r2SCAN run on CoRhSc2 (P4/mmm) finished: logarithmic derivative of the magnetic moment with respect to volume = 2.10, bulk modulus B = 123 GPa
r2SCAN with HSE06's shift run on amorphous As31Se69 (remark: a learned potential made the glass; this method failed a lab check: Tauc gap, between like materials) finished: theoretical Tauc band gap = 1.555 eV
r2SCAN+rVV10 with HSE06 band edges run on Ba2GeS4 (Pnma), Fe_Ge center (remark: The perfect crystal gains by a distortion that a defect or a carrier set off in another calculation, so it is probably unstable at 0 K, and these numbers are for the undistorted form) finished: unpaired-spin count for q = +2 = 2, unpaired-spin count for q = +1 = 3, unpaired-spin count for q = 0 = 4, unpaired-spin count for q = -1 = 5, unpaired-spin count for q = -2 = 4
r2SCAN run on Ge3Nb5 (I4/mcm) finished: λep = 0.43, percentage of the electron-phonon coupling constant λ from the three lowest branches = 7 %, Tc = 0.59 K, anisotropic superconducting transition temperature = 0.60 K, McMillan Tc = 0.66 K, Allen–Dynes Tc = 0.67 K [observed: superconducting temperature = 1.02 K]
r2SCAN run on Ta (P-421m), at 600 K (remark: metallic, and in good metals electrons carry most of the heat; by r2SCAN, their part is 3.7 W/(m K) at 300 K; the lattice part leaves out scattering by electrons, so may be too high) finished: κ_lat = 4.1 W/m·K, isotope-pure lattice thermal conductivity (LTC) = 4.1 W/m·K, κph with boundary scattering for 100 nm grains = 3.2 W/m·K, lattice heat diffusivity = 1.9 mm²/s, isochoric heat capacity Cv = 2.23 MJ/(m³ K), heat-capacity-weighted phonon–phonon linewidth in per cent of frequency = 0.79
the Boltzmann equation for a metal (r2SCAN, scaled by Ziman's formula, with PBEsol's spin-orbit correction) run on IrNb5 (Cmmm) finished: Ziman resistivity ρe-ph at T = 77 K (r²SCAN plus SOC correction, if any) = 1.36 μΩ-cm
r2SCAN run on RbLiS (P4/nmm), at 300 K finished: lattice thermal conductivity κL in the a direction = 2.9 W/m·K, lattice thermal conductivity along the b axis = 2.9 W/m·K, κph ∥ c = 1.6 W/m·K
r2SCAN run on AlRh (Pnma) finished: ΔEf = -0.77 eV/atom [observed: AlRh (Pm-3m): formation enthalpy = -1.102 eV/atom (powder, direct synthesis calorimetry)]
r2SCAN run on Ca2Pd3Sc (P4/mmm) finished: spectral width of the hyperbolic regime = 0.00 eV, mean ε2 over 800–2500 nm (interband only, no Drude term) = 35
r2SCAN run on AmLaO6Ra2 (I4/m) finished: me* = 22.00 m₀
r2SCAN run on HgIn2Te2 (P21/m) finished: lowest ω_opt(Γ) (< 0 if imaginary) = 18.71 cm^-1
r2SCAN+rVV10 run on amorphous Al44.4O33.3N22.2 (remark: a learned potential made the glass) finished: mass density ρm = 3.10 g cm⁻³